Ag1 Au4 Ga3 Sr2 (space group #115)
functional: r²SCAN
Ga 4p orbital occupancy per atom: 2.6
occupied Ga 4p band center relative to the Fermi level: -2.97 eV

Cs2 Pt1 Se1 Te1 (space group #44)
functional: r²SCAN+rVV10
principal component of the electric field gradient at the cesium site: 7.77 ×10²¹ V/m²
EFG asymmetry (Cs): 0.79
magnitude of CQ(Cs): 0.645 MHz
highest Cs NQR frequency: 0.129 MHz
principal component of the electric field gradient at the tellurium site: -36.4 ×10²¹ V/m²
EFG asymmetry (Te): 0.38

Ag3 Li3 P2 S8 (space group #1)
functional: HSE
theoretical bandgap energy: 3.3 eV

Cu2O (space group Pn-3m), Cu vacancy, in the growth that favours it most
functional: r²SCAN with HSE06 band edges
ΔHf (EF = E_VBM + Eg/2): 0.52 eV

Ca3 N2 (space group #164), under biaxial strain of -2.4% in the (101̄0) plane
functional: r²SCAN
volume: 17 Å^3/atom

Mg2As2Te2Se3 (space group P-3m1), temperature: 600, carriers: electrons, doping: 19
functional: phonons at Γ and the response to a field (r²SCAN+rVV10)
low-frequency dielectric constant used as input to AMSET: 76.0
effective polar phonon energy: 25 meV

Ge7 In1 Zr4 (space group #119)
functional: r²SCAN
real part of the relative permittivity at 633 nm: 8.5
ε″(633 nm): 27

BaCu2 (space group P6/mmm)
functional: r²SCAN
real part of the relative permittivity at 633 nm: -4.5
ε″(633 nm): 13

full-Heusler Fe2TaAl (space group Fm-3m)
functional: r²SCAN
bulk modulus B: 239 GPa

Fe10 Hf1 La1 (space group #47)
functional: r²SCAN
theoretical energy gap including spin-orbit interaction: 0.00 eV

Y6Ge2AsTe3 (space group C2/m)
functional: r²SCAN+rVV10
remark: metallic, and in good metals electrons carry most of the heat
Pugh's ductility index (B/G): 1.50
longitudinal acoustic velocity: 4.77 km/s
transverse wave speed cT: 2.84 km/s
average sound velocity: 3.14 km/s
Debye temperature: 311 K
κph,min: 0.64 W/(m K)

Ba3 Cu2 O5 (space group #71), (112) facet, a half layer of BaO termination above Cu, from the bulk band edges
functional: HSE
VBM depth below vacuum: 4.5 eV

L12 Pd₃Pb
functional: vdW-DF3-opt2
volume: 17 Å^3/atom
experiment: volume 16.16 Å³/atom (diffraction)

Cr1 Fe2 O4 (space group #76)
functional: r²SCAN+U shifted to the HSE06 gap
theoretical E_onset − Eg: 1.10 eV
direct absorption onset at α = 10 μm⁻¹: 3.05 eV
direct optical absorption coefficient α at λ = 589 nm: 0.00 per μm
maximum theoretical PV efficiency for a 0.5-micrometer-thick absorber (direct absorption only): 3.6 %

Ba1 C1 F2 O3 Zn1 (space group #176), zinc vacancy
functional: r²SCAN with HSE06 band edges
E_ZPL (electron capture, initial charge -1): 4.71 eV
structural relaxation energy after a defect of charge -1 captures an electron: 1.49 eV
avg. phonon energy (e⁻ capture at q = -1): 97 meV
classical nonradiative multiphonon (NMP) barrier for electron capture in charge state -1: 1.73 eV
vertical emission energy for radiative electron capture by the -1 state: 3.22 eV
full width at half maximum of the emission band at 300 K for electron capture at charge -1: 0.92 eV

Ca1 In2 Zn3 (space group #123)
functional: rMS-RPBEl
volume: 22 Å^3/atom

Cr4 Li27 N16 (space group #8)
functional: r²SCAN
volume: 9 Å^3/atom

B6 Gd1 H24 K3 (space group #14)
functional: r²SCAN
first-order pressure coefficient of the electronic gap: -2.8 meV/GPa
theoretical ∂Eg/∂(ln V): 0.04 eV
theoretical rate of change of the minimum vertical gap with the natural logarithm of volume: -0.04 eV
volume dependence of the magnetic moment, ∂ln m/∂ln V: 0.00
B: 13.7 GPa

B3 AlAs, arsenic-site oxygen neighboring arsenic-site oxygen
functional: HSE
remark: shallow levels aren't counted
highest thermodynamically stable charge state: 2 e

Li8 Mn2 O11 Pd2 (space group #1)
functional: r²SCAN+U
saturation magnetisation μ_0M_s: 0.34 T

TlPb2YCl8 (space group P2/m)
functional: HSE
theoretical bandgap energy: 4.0 eV

Au2 P7 (space group #12)
functional: r²SCAN
conduction-band effective mass at 9° from the a axis: 0.32 m0
electron effective mass along [010]: 0.89 m0
electron mass 9° off the ab-plane normal: 1.3 m0

PbTi₀.₂₅Sn₀.₇₅O₃/SrHfO₃ heterojunction, strained to CaHfO₃ (001)
functional: a dielectric-dependent hybrid + spin-orbit coupling
valence band lineup (first layer measured from the second layer): 1.121 eV
theoretical Eg(first layer): 3.397 eV
theoretical Eg(second layer): 6.312 eV

Rh4Sn3Bi (space group Pm)
functional: r²SCAN
imaginary dielectric function ε2 (interband only) at 3 eV: 13
imaginary dielectric function ε2 (interband only) at 5 eV: 10